Formula  Space group  Functional  Result  measured
monoclinic PtCu2F6  No. 15  DFT-HSE06  largest sphere-integrated Cu moment magnitude 0.78 μ_B  -
orthorhombic NiZnSiO4  No. 63  DFT-HSE06  largest sphere-integrated Ni moment magnitude 1.74 μ_B  -
MnSO4  Cmcm  DFT-HSE06  largest sphere-integrated Mn moment magnitude 4.25 μ_B  ordered moment = 4.8 μB (for Mn, 4.2 K, neutron powder diffraction)
monoclinic WNb3Se8  No. 8  DFT-HSE06  largest sphere-integrated Nb moment magnitude 0.55 μ_B; largest sphere-integrated W moment magnitude 0.21 μ_B  -